When Ge1 S1 (Pnma) is measured, the smallest direct gap is 1.59 eV (single crystal, 295 K, photoreflectance). Ge1 S1 (space group R3m, rhombohedral) was studied in GW (G₀W₀@PBE) (remark: doubtful: the step to a band edge, which was taken from another method's bands, may not hold here), where its computed direct band gap equals 0.227 eV. Measurements on unstrained SiO2 (P42/mnm) find an optical gap of 8.75 eV (single crystal, 290 K, optical absorption threshold). beta-cristobalite SiO2 (space group I-42d, tetragonal) (biaxially strained by +1% in the (001) plane) was studied in HSE06@PBE, where its computed direct band gap equals 7.572 eV. Within r2SCAN, N2 Sb2 Th2 Zn1 (space group P-4m2, tetragonal) is found to have a volume per atom of 23.4 Å³ per atom. Co1 Li3 O3 (space group P1, triclinic) was studied in r2SCAN, where its net spin moment equals 0.00 μB per atom. hexagonal La2O3 (space group P-3m1, trigonal) (-3.6% [0001] uniaxial strain) was studied in LAK, where its electron effective mass m* equals 1.20 mₑ. Experimentally, Li3AuS2 (Ibam) has a volume of 17.04 Å³/atom (153 K, diffraction). Li3AuS2 (space group Ibam) was studied in r2SCAN, where its volume per atom equals 17.1 Å³ per atom. Within r2SCAN, Ba1 H4 Pd2 Sr1 (space group P4/mmm, tetragonal) is found to have a volume per atom of 14.5 Å³ per atom. Ag1 Pt1 W2 (space group Pmm2, orthorhombic) was studied in r2SCAN, where its lowest zone-center optical phonon frequency (negative if imaginary) equals 57.26 cm^-1.